First-principles data

Q: What does r2SCAN+rVV10 give for amorphous Si85B15 oxide (remark: a learned potential made the glass)?
A: The vL is 5.36 km s⁻¹ and the transverse sound speed cT is 3.22 km s⁻¹.

Q: What does r2SCAN+rVV10 give for a-B24Al16O60 (remark: a learned potential made the glass)?
A: The vL is 5.84 km s⁻¹ and the transverse sound speed cT is 3.31 km s⁻¹.

Task: estimate the DFT-LDA result for HfRh [Pm-3m].
Answer: vL 4.07 km s⁻¹, S-wave velocity VS 1.21 km s⁻¹ and Debye temperature 133 K
Measurements on HfRh (phase not stated) find a Debye temperature of 270 K (calorimetric, annealed 3 h at 1600 C).

Task: estimate the rVV10 result for pyrite-type NiSe2 [Pa-3].
Answer: vL 4.35 km s⁻¹, S-wave velocity VS 2.26 km s⁻¹ and Debye temperature 286 K
Measurements on it find a Debye temperature of 297 K (calorimetric, near 0 K, from T^3 law).

Q: What does MS2 give for CaMgSi [Pnma]?
A: The vL is 7.16 km s⁻¹, the S-wave velocity VS is 4.49 km s⁻¹ and the Debye temperature is 519 K.

Q: What does optB86b-vdW give for MnGa4 [Im-3m]?
A: The vL is 5.30 km s⁻¹, the S-wave velocity VS is 3.21 km s⁻¹ and the Debye temperature is 408 K.
When MnGa4 (Im-3m) is measured, the Debye temperature is 389 K (cubic PtHg4 type, calorimetric, relaxation calorimetry).

Task: estimate the r2SCAN+D4 result for C15 HfV2 [Fd-3m].
Answer: vL 4.20 km s⁻¹, S-wave velocity VS 1.92 km s⁻¹ and Debye temperature 251 K
When HfV2 (Fd-3m) is measured, the Debye temperature is 187 K (Laves phase, calorimetric).

Q: What does revPBE give for A15 Nb3Ge?
A: The vL is 5.37 km s⁻¹, the S-wave velocity VS is 2.56 km s⁻¹ and the Debye temperature is 331 K.
As measured, it has a longitudinal speed of sound of 5.78 km/s (300 K), a transverse speed of sound of 2.9 km/s (300 K) and a Debye temperature of 302 K.

Task: estimate the DFT (PBEsol) result for α-Zr [P63/mmc].
Answer: vL 4.61 km s⁻¹, S-wave velocity VS 2.20 km s⁻¹ and Debye temperature 260 K
When Zr (P63/mmc) is measured, the longitudinal speed of sound is 4650 m/s (hexagonal, 298 K), the transverse speed of sound is 2.3 km/s and the Debye temperature is 290 K (hexagonal).